Simulation summary

According to r2SCAN+rVV10, zinc-blende indium bismuthide has an ωp of 0.31 eV and a Fermi-surface rms average of vF of 3.19 ×10⁵ m/s.

At the DFT (r2SCAN) level, monoclinic rhodium iridium germanide RhIr3Ge4 [Pm] shows a perceptual lightness L* of 73, a CIELAB a* (+ red, − green) of 3, a color parameter b* of -2 and a C* (CIELAB color) of 4.

At the a learned potential, on a structure that the potential relaxed and DFT didn't level, orthorhombic Ni3Os2Al6 intermetallic [Immm] shows a MLIP-relaxed volume (no DFT relaxation) of 13.29 Å³/atom, a ΔEf with both energy and relaxation from an ML potential instead of DFT of -0.551 eV atom⁻¹ and a MLIP energy above competing phases (MLIP-relaxed structure, no DFT relaxation) of 65 meV per atom.

At the hybrid DFT (HSE06) level, monoclinic rubidium cobalt aluminum chloride RbCoAlCl6 [C2] shows a magnitude of the largest Co magnetic moment within atomic spheres of 2.68 μ_B.

At the r2SCAN+D3 level, orthorhombic Ba5(BO3)3F [Pnma] shows a formation energy from the elements of -3.18 eV atom⁻¹.

At the PET-OMat-S (machine-learned potential) level, hexagonal PbTe (lead telluride) [P6_3/mmc] shows a volume per atom of 43.8 Å³/atom. Measurements on PbTe (Fm-3m) find a volume of 33.60 Å³/atom (diffraction).

According to DFT (r2SCAN), monoclinic Ag3Au7Sn2 intermetallic [P2/m] has a NN Au–Sn separation of 2.81 angstrom and a NN Ag–Au separation of 2.86 angstrom.

At the DFT (r2SCAN) level, cubic IrTe2 (iridium ditelluride) [Pa-3] shows an interband part of Im ε(ω) at a photon energy of 0.5 eV of 44, an interband part of Im ε(ω) at a photon energy of 0.75 eV of 21, an interband part of Im ε(ω) at a photon energy of 1 eV of 21, an interband part of Im ε(ω) at a photon energy of 1.25 eV of 14, an interband part of Im ε(ω) at a photon energy of 1.5 eV of 7.2 and an interband part of Im ε(ω) at a photon energy of 2 eV of 8.3.

According to r2SCAN+rVV10+SOC, monoclinic Cu2CdPbS2Se2 [C2] has a volume per atom of 23.3 Å³/atom.

At the r2SCAN+rVV10 level, trigonal GaAlSeS [P3m1] (under biaxial strain of -1% in the (0001) plane) shows a volume per atom of 22.9 Å³/atom.

According to hybrid DFT (HSE06), orthorhombic LuPt intermetallic [Cmcm] has a volume per atom of 21.2 Å³/atom.

At the DFT (r2SCAN) level, orthorhombic Pd3CuZn2 intermetallic [Cmmm] shows an average imaginary part of the interband relative permittivity (800–2500 nm) of 27.

At the DFT (r2SCAN) level, monoclinic Ba3Au4Zn7 intermetallic [C2/m] shows a DOS at the Fermi level (SOC included) of 0.40 per eV per atom.

According to DFT (r2SCAN), tetragonal FeRh3Al2 intermetallic [P4/mmm] has a lowest q = 0 optical phonon frequency ν_opt (minus sign if imaginary) of 118.2 cm-1.

At the a dielectric-dependent hybrid with spin–orbit coupling level, the interface of β-(AlxGa1−x)2O3 (x = 0.25) with β-Al0.5In0.25Ga1.25O3, (−201) orientation, at the in-plane lattice constant of β-Ga2O3 shows a CBM of β-Al0.5In0.25Ga1.25O3 relative to β-Al0.5Ga1.5O3 of -0.061 eV, a calculated bandgap of β-Al0.5Ga1.5O3 of 5.409 eV and a calculated bandgap of β-Al0.5In0.25Ga1.25O3 of 5.183 eV.

At the r2SCAN+rVV10, for the best-conducting or the mean polarisation level, tetragonal niobium antimonide Nb5Sb4 [I4/m] (remark: above a zero of ε1 at 0.40 eV that is too damped to count) shows a lowest plasmon resonance energy (max-conductivity or avg. polarization) of 18.75 eV.

According to DFT (r2SCAN), hexagonal Hf6NiGa2 intermetallic [P-62m] has an electric field gradient Vzz at Ni of 9.44 ×10²¹ V/m², a Ni quadrupolar asymmetry parameter ηQ of 0.00, an abs(CQ) for Ni of 37.0 MHz, a maximum nickel nuclear quadrupole resonance (NQR) frequency of 18.5 MHz, an electric field gradient Vzz at Ga of 9.48 ×10²¹ V/m² and a Ga quadrupolar asymmetry parameter ηQ of 0.00.

According to DFT (r2SCAN), hexagonal CrIr5 intermetallic [P-62m] (remark: without LO-TO splitting) has a highest-frequency Γ mode without LO–TO splitting of 240 cm-1.

At the r2SCAN with spin–orbit coupling level, monoclinic BiAsSe3 [P2_1/m] (remark: The undoped crystal's own electrons and holes change the coefficient by 10 μV/K or more up to 10¹⁹ per cm³ at 600 K and up to 10²⁰ at 900 K, and the second set's often at heavier doping and lower temperature too. Those values hang on the gap, and on giving electrons and holes the same relaxation time. r2SCAN usually makes a gap too narrow. HSE06 gives these bands a gap of 0.67 eV) shows a Seebeck coefficient α (undoped, direction of maximum σ, T = 300 K) of -362 uV/K, a Seebeck coefficient α (undoped, direction of maximum σ, T = 600 K) of -96 uV/K, a S (undoped, second-best conducting axis, 300 K) of 123 uV/K, a S (undoped, second-best conducting axis, 600 K) of 80 uV/K and a S (undoped, second-best conducting axis, 900 K) of 28 uV/K.

According to r2SCAN+D4, orthorhombic V2O5 (vanadium pentoxide) [Pnma] has an exfoliation energy (E_exf) of 22.3 meV Å⁻².

At the DFT (PBEsol) level, matlockite-type gadolinium oxychloride shows a net magnetic moment μ of 2.33 μB per atom.

According to DFT (r2SCAN), monoclinic yttrium iridium oxide Y3IrO7 [P2_1/m] has a net magnetic moment μ of 0.00 μB per atom.

According to r2SCAN with HSE06 band edges, a Fe atom occupying a Hf lattice site (FeHf) in tetragonal HfGeO4 (hafnium germanate) [I4_1/a] has a number of unpaired electrons per defect of charge -4 of 4.

According to r2SCAN+rVV10, tetragonal cesium thallium nickel chloride Cs2TlNiCl6 [P4/mmm] has a crystal density of 4.45 g/cm3, a formation energy with respect to competing phases of 54 meV per atom and a cohesive energy of 3.28 eV atom⁻¹.

According to DFT (r2SCAN), ZrPd8Al2 [Immm] has an abs(CQ) for Al of 3.85 MHz and a maximum aluminum nuclear quadrupole resonance (NQR) frequency of 1.07 MHz.

At the DFT (PBEsol) level, monoclinic rubidium lanthanum yttrium telluride Rb2LaYTe4 [P2/m] (remark: doubtful) shows an electron band mass of 0.49 m0.

According to r2SCAN with spin–orbit coupling, electron transport in orthorhombic ordered In0.5Al0.5N [Pmc2_1] has a thermopower at 300 K for a doping level of 1e+18 cm⁻³ of -290 uV/K, a thermopower at 300 K for a doping level of 1e+19 cm⁻³ of -119 uV/K and a thermopower at 300 K for a doping level of 1e+20 cm⁻³ of -32 uV/K.

At the DFT (r2SCAN) level, an I atom occupying a Te lattice site (ITe) (next to 4 Cd) in orthorhombic ordered Mg0.25Cd0.75Te [Pmm2] (I doping level: 25%) shows a calculated largest gap near EF of 1.348 eV and a calculated highest occupied to lowest unoccupied eigenvalue gap of 0.000 eV.

At the hybrid DFT (HSE06) level, Cu substituting for Mg in MgSc2MnO6 [R-3] (1 in 4) shows a calculated highest occupied to lowest unoccupied eigenvalue gap of 2.607 eV, a total magnetization of the cell of 13 μ_B and a maximum local spin moment of 2.949 μ_B.

According to r2SCAN with spin–orbit coupling, electron transport in tetragonal inverse spinel magnesium orthostannate has a thermopower at 300 K for a doping level of 1e+18 cm⁻³ of -358 uV/K, a thermopower at 300 K for a doping level of 1e+19 cm⁻³ of -172 uV/K and a thermopower at 300 K for a doping level of 1e+20 cm⁻³ of -49 uV/K.

According to hybrid DFT (HSE06), the Ca self-interstitial (Ca_i) in anti-Ruddlesden–Popper Ca4Bi2O (remark: further charges may be stable) has a (2+/+) CTL above the VBM of 1.40 eV, a (2+/+) CTL below the CBM of 0.02 eV, a (+/0) CTL above the VBM of 1.43 eV and a (+/0) CTL below the CBM of 0.00 eV.

At the DD-RSH-CAM level, a Si atom occupying an Al lattice site (SiAl) in rhombohedral magnesium aluminum titanium oxide MgAl2TiO6 [R3] (Wyckoff position 3a (0, 0, 0.21)) (remark: further charges may be stable) shows a (+/0) CTL above the VBM of 5.07 eV.